First-principles data

## CdAg (Pm-3m)
PBE+D3(BJ) results
DOS near E_F (about ±0.2 eV): 0.253 states/eV per atom
orientationally averaged unscreened plasma frequency: 9.167 eV
directionally averaged resistivity–mean free path product: 8.998 10⁻¹⁶ Ω m²

## As1 Cu1 Si1 Zr1 (P4/nmm)
r²SCAN results
electrical resistivity of a square nanowire 8 nm wide at room temperature (r2SCAN): 47.7 micro-ohm cm

## As2 Cd1 O6 (P-31m)
GGA-PBEsol results
lowest zone-center optical phonon frequency (negative if imaginary): 130.4 cm⁻¹
lattice thermal conductivity (κ_xx + κ_yy + κ_zz)/3 at room temperature: 9.922 W m⁻¹ K⁻¹
basal-plane (⊥ c) lattice thermal conductivity at room temperature: 12.22 W m⁻¹ K⁻¹
lattice thermal conductivity κ_L along c at room temperature: 5.329 W m⁻¹ K⁻¹
average κ_L at room temperature (isotopically pure): 10.05 W m⁻¹ K⁻¹

## Ge1 Si1 Ti1 (F222)
r²SCAN results
cell length a: 4.897 Å
length of lattice vector b: 8.431 Å
lattice constant c: 8.653 Å

## ordered GaSe0.5S0.5 (Pnma)
r2SCAN+D4 results
net magnetic moment μ: 0.00 μB per atom

## Sc3NiSi3 (C2/m)
GGA-PBE results
volume per atom: 16.8 Å3/atom

## LiBaI3 (Cmcm), temperature: 300
PET-OMat, anharmonic (SCPH), at 300 K (on a structure that the potential relaxed and DFT didn't) results
volume at room temperature from SCPH with a machine-learned potential: 39.34 Å3/atom

## MnP-type WP
PET-OMAD, quasi-harmonic to first order (on a structure that the potential relaxed and DFT didn't) results
orientationally averaged coefficient of linear thermal expansion α at room temperature from a machine-learned interatomic potential: 4.6 ppm/°C
average linear CTE (300–1000 K, MLIP): 5.1 ppm/°C
thermodynamic Grüneisen parameter at room temperature computed with a machine-learned interatomic potential: 1.16
α_a(300 K) from a machine-learned interatomic potential: 7.0 ppm/°C
linear thermal expansion coefficient along the b axis at room temperature from a machine-learned potential: -9.5 ppm/°C
thermal expansion coefficient along the c axis at room temperature from a machine-learned potential: 16.4 ppm/°C

## Ga1 Rh3 Y1 (Pm-3m)
PET-OMAD-S (machine-learned potential) results
volume per atom: 18.3 Å3/atom

## Ge2 Sc2 Se5 (P-3m1), 2D sheet, 2L
r2SCAN+rVV10 results
E_vac − E_VBM: 5.94 eV

## RbLa3O4F2 (P-3m1)
HSE results
net magnetic moment μ: 0.00 μB per atom

## H1 In1 S1 Si1 (P-3m1)
r2SCAN+rVV10 results
remark: or more
hole effective mass in the heaviest direction: 50 m0

## wurtzite InP (P6_3mc)
GGA-PBEsol results
volume per atom: 25.4 Å3/atom
lab value: InP (F-43m): volume = 25.03 Å³/atom (diffraction)

## B1 Ga1 P2 (P-4m2)
HSE06@PBE results
calculated E_gap: 1.06 eV

## Mg4 Sr1 Zn1 (Cmcm)
r²SCAN results
ρ: 2.74 g/cm³
cohesive energy (E_coh): 1.78 eV/atom
electronic density of states at the Fermi level N(E_F): 0.37 per eV per atom

## N2 Sn1 Zr1 (R3m)
r²SCAN results
effective mass of electrons: 0.47 m0

## Be2 Ni1 (Fddd)
GGA-PBE results
volume per atom: 8.7 Å3/atom

## Ge1 Se1 (Pnma)
r2SCAN+D4 results
ρ: 5.22 g/cm³
energy relative to competing phases: 22 meV atom⁻¹
lab value: Ge1 Se1 (orthorhombic, Pnma): density = 5.6 g/cm³ (298 K)

## AgBi2FeS5 (P2/m)
r²SCAN results
net magnetic moment μ: 0.00 μB per atom

## Ba4 Ni3 O9 (Imm2)
r2SCAN+U results
formation energy: -2.01 eV/atom

## (100)-oriented Ge2 Ni1 Ru1 surface (P2_1), 4.8 Å thick film
LDA results
DOS near E_F (about ±0.2 eV): 0.449 states/eV per atom

## CdZnGe2O6 (C2/c)
DD-r2SCANH with spin-orbit coupling results
offset of the lowest direct gap above the band gap computed with DD-r²SCANH: 0.10 eV

## Co1 Si1 Zr1 (Pnma)
r²SCAN results
formation energy: -0.81 eV/atom

## Ca2 O3 Pd1 (Immm)
GGA-PBEsol results
ρ: 5.020 g/cm³
nearest-neighbor distance averaged over all atoms: 2.072 Å
cell length a: 3.271 Å
length of lattice vector b: 3.898 Å
lattice constant c: 12.17 Å
mean distance between the calcium site and the 7 closest atoms: 2.479 Å

## Hg(IO3)2 (P3)
r2SCAN+rVV10 results
volume per atom: 14.6 Å3/atom
lab value: Hg(IO3)2 (P21): volume = 15.78 Å³/atom (diffraction)

## Au2 Cd1 La2 (P4/mbm)
r2SCAN with the coupling to phonons results
Sommerfeld constant γ from r2SCAN: 15.00 mJ/(mol K²)

## B2 MgAg (Pm-3m), under biaxial strain of +3% in the (001) plane
r²SCAN results
DOS near E_F (about ±0.2 eV): 0.272 states/eV per atom
average Fermi velocity: 13.14 10⁵ m/s
orientationally averaged unscreened plasma frequency: 8.566 eV
unscreened plasma energy in the basal plane: 8.585 eV
free-carrier plasma energy in the c direction: 8.527 eV
directionally averaged resistivity–mean free path product: 9.316 10⁻¹⁶ Ω m²

## Ga1 Mn2 O4 (Cm)
r²SCAN results
ρ: 5.32 g/cm³
energy relative to competing phases: 64 meV atom⁻¹
cohesive energy (E_coh): 4.97 eV/atom

## Al1 In1 N3 Sc1 (P3m1)
LDA results
second-order elastic constant C33: 463.0 GPa
second-order elastic constant C44: 119.8 GPa
polycrystalline Poisson's ratio ν (Hill average): 0.252
longitudinal sound speed in the polycrystalline material: 8.208 km/s
transverse wave speed c_T in a polycrystalline solid: 4.730 km/s
Θ_D (elastic): 716.5 K

## Cd1 Li4 P2 (R3m)
r2SCAN+rVV10 results
ρ: 2.99 g/cm³
cohesive energy (E_coh): 2.79 eV/atom

## cubic pyrochlore Y2Ge2O7
r²SCAN results
effective mass of electrons: 0.35 m0

## Zr3Rh4Sn2 (P-62m)
r²SCAN results
volume per atom: 18.6 Å3/atom